We ran r2SCAN on Hf4Al2CN (space group No. 164) and found that its mean Bader basin volume (Hf) is 14.3 Å³, its mean Bader basin volume (Al) is 22.9 Å³, its mean Bader basin volume (C) is 13.4 Å³ and its mean Bader basin volume (N) is 11.9 Å³.

When LaRh2O6 (space group No. 162) (temperature: 300 K) is calculated with r2SCAN, the lattice thermal conductivity (a) is 6.6 W/(m K), the lattice thermal conductivity (b) is 6.6 W/(m K) and the lattice thermal conductivity (c) is 4.4 W/(m K).

When a (1 1 1) slab of CrPS4 (space group No. 12) (terminated by S over S and Cr) is calculated with r2SCAN+rVV10, the surface energy is 0.35 J/m2.

When Mg2AgGaAl (space group No. 11) is calculated with r2SCAN, the elastic constant (C11) is 76.7 GPa, the elastic constant (C12) is 48.0 GPa, the elastic constant (C13) is 40.3 GPa, the elastic constant (C22) is 111 GPa, the elastic constant (C23) is 47.0 GPa and the elastic constant (C33) is 121 GPa.

When Ba2Mn(HPO4)2(H2PO4)2 (space group No. 14) is calculated with r2SCAN+U, the elastic constant (C46) is -4.2 GPa.

When the junction between KxNa1−xNbO3 (x = 0.5) and BaxCa1−xTiO3 (x = 0.5) on a (001) PbZr0.25Ti0.75O3 substrate is calculated with a dielectric-dependent hybrid with spin–orbit coupling, the hole barrier from the first layer into the second is -0.125 eV, the theoretical first layer's gap is 2.979 eV and the theoretical second layer's gap is 3.310 eV.

We ran r2SCAN on RbHPO3F (space group P21/c) and found that its energy above hull is 0.0 meV/atom, its cohesive energy is 4.55 eV/atom and its density is 2.88 g/cm³.

When Ni2AuGe4 (space group No. 166) is calculated with r2SCAN, the superconducting gap is 0.030 meV, the London penetration depth is 41 nm, the coherence length is 3900 nm, the Sommerfeld coefficient with phonon enhancement is 7.5 mJ/(K² mol of formula units), the states of both spins at Fermi level is 0.33 per eV per atom and the plasma energy is 5.8 eV.

When a (0 0 1) slab of Rh2MoO6 (space group No. 136) (terminated by Rh over 2 O) is calculated with r2SCAN, the outer atoms move out from slab middle (Rh) is -0.12 Å.

We ran r2SCAN on InOF (space group No. 57) and found that its volume is 12.6 Å³/atom. In the lab, InOF (Fddd) shows a volume of 12.48 Å³/atom (diffraction).

When Na3Dy2BiTe6 (space group No. 12) is calculated with r2SCAN+rVV10, the nearest neighbours (Dy–Te) is 3.08 Å, the nearest neighbours (Bi–Te) is 3.12 Å and the nearest neighbours (Na–Te) is 3.19 Å.

We ran r2SCAN+U on MnGa2AsO8 (space group Cmmm) and found that its shear modulus is 114 GPa, its Young's modulus is 290 GPa, its Poisson ratio is 0.27, its density is 5.70 g/cm³, its hydrostatic bulk modulus is 202 GPa and its universal anisotropy index is 1.1.

We ran r2SCAN+rVV10 on AgSbSe (space group No. 62) and found that its shear modulus is 9 GPa and its Young's modulus is 24 GPa.

When octahydridosilsesquioxane (Si2O3H2) is calculated with HSE06+D3, the onset of strong absorption (10 per μm) is 9.013 eV, the reflectance at 589 nm is 3.903 %, the refractive index at 589 nm is 1.492, the extinction coefficient at 589 nm is 0.000, the refractive index at 193 nm is 1.618 and the extinction coefficient at 193 nm is 0.000.

We ran r2SCAN on YMn5Al7 (space group No. 8) and found that its shear modulus is 70.3 GPa, its Young's modulus is 167 GPa, its Poisson ratio is 0.18, its density is 4.52 g/cm³, its hydrostatic bulk modulus is 87.7 GPa and its universal anisotropy index is 0.20.

When Nb3W3Mo2 (space group No. 35) is calculated with LDA, the volume is 15.9 Å³/atom.

When rocksaline MgWN2 is calculated with HSE06 (remark: doubtful: it includes the strain energy of another functional's geometry), the formation energy is -0.98 eV/atom.

When cubic ZnTe (2 GPa) is calculated with WC, the theoretical band gap is 1.42 eV. Experiment gives ZnTe (cubic, F-43m) at ambient pressure a band gap of 2.28 eV (300 K, direct).

We ran r2SCAN on Mg3Pd2Ag3 (space group No. 189) and found that its states at the Fermi level per eV per atom of its element (Pd 4d) is 0.12 and its states at the Fermi level per eV per atom of its element (Ag 4d) is 0.034.

We ran r2SCAN on CaAg2Ga3 (space group P6/mmm) and found that its wavelength (dip in reflectance) is 550 nm and its reflectance (dip in reflectance) is 51 %.

We ran r2SCAN on ZnZrIrNi (space group No. 216) (constrained to the MgZrIrNi lattice) (remark: doubtful) and found that its magnetic moment is 0.11 μB/atom.

We ran r2SCAN on Y2ScS3 (space group No. 164) and found that its mean Bader charge (Y) is 1.73 e, its mean Bader charge (Sc) is 1.62 e and its mean Bader charge (S) is -1.69 e.

When CrTaNbN3 (space group No. 156) is calculated with PBEsol, the formation energy is -0.95 eV/atom.

When the Mössbauer signal from 155Gd nuclei in GdRu4B4 (space group No. 142) is calculated with r2SCAN, the isomer shift against a source in SmPd3 (Gd) is 0.47 mm/s, the quadrupole coupling (Gd) is -2.58 mm/s, the field gradient Vzz (Gd) is -5.87 ×10²¹ V/m² and the field gradient's asymmetry (Gd) is 0.29.